Sr$_{4}$SbPO [No. 107] / r2SCAN with spin–orbit coupling / undoped conductivity over relaxation time (900 K): 0.0010 ×10¹⁸ per Ω m s
TiSrLi$_{2}$O$_{4}$ [No. 152] / DFT-r2SCAN / mean Bader basin volume (Li): 3.0 Å³ / mean Bader basin volume (Sr): 16.9 Å³ / mean Bader basin volume (Ti): 8.3 Å³ / mean Bader basin volume (O): 16.8 Å³
AlAgLaCa [No. 216] / DFT-r2SCAN / electrons per atom (filled shells, Al 3p): 2.6 / band centre from the Fermi level (filled shells, Al 3p): -1.13 eV
InGa3N4 [Cm] / DFT-r2SCAN / Frohlich coupling (hole): 1.0 / Frohlich coupling (electron): 0.35
Y2IrAuGa4 [Amm2] / DFT-r2SCAN / states at the Fermi level per eV per atom of its element (Y 4d): 0.56 / states at the Fermi level per eV per atom of its element (Ir 5d): 0.41 / states at the Fermi level per eV per atom of its element (Au 5d): 0.071 / states at the Fermi level per eV per atom of its element (Ga 4s): 0.023 / states at the Fermi level per eV per atom of its element (Ga 4p): 0.24
Pb(100) on a Sb$_{2}$S$_{3}$(100) substrate / r2SCAN+rVV10 / shortest distance across: 3.14 Å / interface dipole: -0.38 eV
γ-MnP$_{4}$, evaluated at temperature T = 300 K / DFT-r2SCAN / frequency below which heat is carried (50%): 122 cm-1 / frequency below which heat is carried (90%): 229 cm-1
InAuRb$_{2}$I$_{6}$ [No. 1] / r2SCAN+rVV10 / field gradient Vzz (In): -5.74 ×10²¹ V/m² / field gradient's asymmetry (In): 0.55 / quadrupole coupling size (In): 107 MHz / highest NQR line (In): 17.4 MHz
Sn$_{2}$Rh [No. 225] / DFT-HSE06 / volume: 21 Å³ per atom [experimental value: Sn2Rh (I4/mcm): volume 19.37 Å³/atom (diffraction)]
Cu$_{2}$EuSi$_{2}$ [No. 139] / DFT-r2SCAN / states at the Fermi level per eV per atom of its element (Eu 5d): 0.44 / states at the Fermi level per eV per atom of its element (Eu 4f): 1.41 / states at the Fermi level per eV per atom of its element (Cu 3d): 0.11 / states at the Fermi level per eV per atom of its element (Si 3p): 0.31
MnAgO$_{2}$ [No. 63] / DFT-HSE06 / electronic permittivity: 5.80 / refractive index: 2.41 / birefringence: 0.315 / reflectance below the gap: 0.171 / electronic polarisability: 7.42 Å³ per formula unit
Ni$_{2}$CoCa$_{2}$As$_{3}$ [No. 71] / DFT-r2SCAN (remark: the magnetic order is undecided) / largest atomic moment: 0.78 μB / magnetisation: 0.06 T / size of the spin polarisation at Fermi level: 1 % / lead of parallel spins over the best other order: 0.0 meV per magnetic atom
TaAu5 [P-62m] / EAM (force field) (remark: without LO-TO splitting) / highest zone-center phonon frequency: 117 cm⁻¹
Ag$_{2}$BaO$_{3}$ [No. 59] / DFT-HSE06 / calculated band gap: 0.0 eV
Cu$_{3}$Sr$_{2}$O$_{4}$Cl$_{2}$ [No. 139] / DFT-r2SCAN / mean on site force constant (Sr): 90 N/m / mean on site force constant (Cu): 239 N/m / mean on site force constant (O): 171 N/m / mean on site force constant (Cl): 40 N/m
IrGd$_{2}$O$_{6}$ [No. 19] / DFT-r2SCAN / shear modulus: 58.8 GPa / Young's modulus: 155 GPa / Poisson ratio: 0.32 / density: 8.30 g/cm³ / hydrostatic bulk modulus: 139 GPa / universal anisotropy index: 0.09